Computed values

formula  symmetry  case  theory  remark  result  lab value
ScAs3O9  Cc  -  r²SCAN  -  mean onsite force constant of the scandium atoms 246 N/m; mean onsite force constant of the arsenic atoms 784 N/m; mean onsite force constant of the oxygen atoms 292 N/m  -
MoTa3O6  R3  -  GGA-PBEsol  -  lowest optical phonon frequency at Γ (imaginary shown as negative) 87.50 1/cm  -
Hf2MnSr3O9  P-3m1  -  r²SCAN+U  -  Curie–Weiss temperature -42 K  -
MnNiRh6  P4/mmm  -  r²SCAN  -  net spin moment 0.00 μB per atom  -
scheelite-type lead molybdenum oxide  -  -  r²SCAN0  -  a-axis lattice constant 5.436 Å; c-axis length 12.018 Å  a = 5.43, c = 12.11 Å (wulfenite)
ScCuOTe  P4/nmm  -  r²SCAN  -  square root of the per-axis mean-square displacement (MSD) of Cu at 0 K 0.053 Å; square root of the per-axis mean-square displacement (MSD) of Sc at 0 K 0.046 Å; square root of the per-axis mean-square displacement (MSD) of O at 0 K 0.055 Å; square root of the per-axis mean-square displacement (MSD) of Te at 0 K 0.040 Å  -
MgSrAsBr  P4/nmm  -  DFT-LDA  -  ε∞ (isotropic average) 7.598; directionally averaged long-wavelength refractive index 2.756; birefringence Δn (ne − no) -0.412  -
CdI2-type vanadous chloride  -  temp. 300 K  r²SCAN+U+rVV10  -  phonon thermal conductivity (κph) 14 W/(m K); kL (no isotope scattering) 14 W/(m K); lattice thermal conductivity at a grain size of 100 nm 9.5 W/(m K); phonon thermal diffusivity Dph 7.8 mm²/s; isochoric heat capacity Cv 1.76 MJ/(m³ K); Cv-weighted anharmonic phonon linewidth as % of frequency 0.72  -
MgPd5Sb  P4/mmm  121Sb Mössbauer spectrum  r²SCAN  -  chemical isomer shift of antimony with respect to InSb 1.75 mm/s; antimony nuclear quadrupole coupling e²Qq 1.65 mm/s; zz component of the Sb electric-field-gradient tensor in its principal axis system -3.76 ×10²¹ V/m²; asymmetry parameter η of the Sb EFG tensor 0.00  -
MgSrGe  Pnma  small electron polaron  r²SCAN  no self-trapped carrier was found  polaron stabilization energy 0.00 eV  -
GaZnCuTi  Pmmm  -  r²SCAN  -  Fermi-level density of states 0.57 per eV per atom  -
Zn3Ni4Fe  P4/mmm  +2% isotropic strain within the (001) plane  r²SCAN  -  density of electronic states g(E) within roughly 0.2 eV on either side of the Fermi level 0.472 states/eV per atom; spin polarization near the Fermi level -37.83 %; maximum local spin moment 3.084 μB  -
V24Mo24C24F  P31m  no spin  r²SCAN  -  heat of formation -0.34 eV per atom  -
GaAg3Ca4  P4/mmm  -  r²SCAN  -  ħω_p (intraband, unscreened) 5.46 eV; lowest unscreened intraband plasma energy over electric-field directions 4.71 eV; lowest plasmon excitation energy 10.48 eV; Q_LSP (−ε′/ε″) at 633 nm 1.2; solar absorptance at zero transmittance 29 %; visible light transmission (VLT) through a 10 nm film 50 %  -
CoNiTe4  C2/m  -  r²SCAN+rVV10  -  elastic tensor component C46 -4.1 GPa  -
Se  C2/m  -  PET-MAD-S 1.6+D3(BJ) (machine-learned potential)  -  atomic volume 29.7 Å³ per atom  Se (P21/c): volume 29.81 Å³/atom (299 K, diffraction)
In4Pd3RhSr2  P-4m2  -  r²SCAN  -  reflectivity at 450 nm 54 %; reflectivity at 550 nm 65 %; reflectivity at 633 nm 70 %; reflectivity at 650 nm 71 %  -
RuLuBa2O6  Fm-3m  initial space group R-3  PBEsol+DMFT  not the ground state  largest long-lived d-shell local moment in the paramagnetic state 2.346 μB; highest instantaneous on-site magnetic moment of the d electrons 2.664 μB  -
L12 Pd3Cr  Pm-3m  -  GGA-PBEsol  not the ground state; without LO-TO splitting  highest-frequency Γ mode without LO–TO splitting 231 1/cm  -
Ga4Ba3Si2(20-1) slab  C2/m  top layer Ga, then Si  r²SCAN  -  vacuum work function 3.67 eV  -
MnNb3Ta4  P4/mmm  -  r²SCAN  -  plasma energy 6.72 eV; vF,rms 5.34 ×10⁵ m/s; ρ0 × λ 6.19 ×10⁻¹⁶ Ω m²; lowest plasma frequency ωp 4.53 eV; Drude plasma energy (maximum over directions) 7.58 eV; ρ × λ (best axis) 4.89 ×10⁻¹⁶ Ω m²  -
tristrontium tungstate (Sr3WO6)  P21/c  -  r²SCAN  -  W–O nearest-neighbor distance 1.92 Å; Sr–O nearest-neighbor distance 2.42 Å  -
Bi25O39As  P1  -  r²SCAN  -  average QTAIM atomic volume of Bi 20.7 Å^3; average QTAIM atomic volume of As 7.6 Å^3; average QTAIM atomic volume of O 14.4 Å^3  -
Mn2LaSi  R3m  -  r²SCAN  -  shear modulus 51.8 GPa; Young's modulus (Y) 123 GPa; Poisson ratio (ν) 0.19; mass per unit volume 5.53 g/cm3; bulk modulus −V(∂P/∂V) 66.7 GPa; A^U 0.24  -